Formula	Symmetry	System	Functional	Theoretical band gap [eV]	expt.
Ca3ThPu2N6	C2/m	-	HSE06	1.32	-
In2(CN2)3	P63/mcm	-	HSE06	1.76	-
tetragonal TlS	I4/mcm, #140	cell and ions relaxed in r2SCAN+rVV10	LC-ωPBE	5.43	band gap 1.1 eV (single crystal)
SrHOBr	P63mc	(11-20) surface, 10.4 Å film	HSE06	5.47	-
CdBeO<sub>2</sub>	I-42d, #122	-	DD-r2SCANH with spin-orbit coupling	3.82	-
CaFe2Al9	P6/mmm	-	r2SCAN	0.00	-
Co2Sn5	C2/c	-	r2SCAN	0.00	-
Zr<sub>6</sub>AlSe<sub>2</sub>	Pnnm, #58	-	r2SCAN	0.00	-
F6 I2 Tl3 U1	C2/m	-	HSE06	1.78	-
ordered Rb<sub>1.5</sub>K<sub>0.5</sub>O	C2/m, #12	-	HSE06	2.86	-
MnNb11O12	I4/mmm	-	r2SCAN	0.00	-
UO3	P212121	(100) surface, 7.8 Å film	HSE06	3.70	bulk UO3 (phase not stated): band gap 2.3 eV
Mg3Nb6O11	P-3m1	-	HSE06	1.23	-
LiNbO2	P63/mmc	-	DD-r2SCANH with spin-orbit coupling	2.44	-
Zn0.625Mg0.375GeAs2	I-42d	random alloy	HSE06	1.16	-
Cs3MgMn2Cl9	R3m	-	HSE06	5.38	-
Ba6Bi6O17	Immm	-	HSE06	0.00	-
In<sub>2</sub>Al<sub>4</sub>N<sub>3</sub>P<sub>3</sub>	P3m1, #156	-	WC	0.00	-
SrAuBi	P-6m2	(11-20) surface, 11.9 Å film	r2SCAN	0.00	-
ScGaN2	R-3m	-	HSE06	2.62	-
Mo<sub>4</sub>Fe<sub>4</sub>GeSi<sub>3</sub>	Pmn2<sub>1</sub>, #31	-	PBEsol	0.00	-
Cs2Cr2O7	C2/c	-	HSE06	4.36	-
Pd<sub>3</sub>Au<sub>2</sub>Sn	P2/m, #10	-	HSE06	0.00	-
GeSi<sub>4</sub>C<sub>4</sub>Sn	I-4, #82	uniaxially strained by +1.5% along [001], zero transverse strain	r2SCAN	1.32	-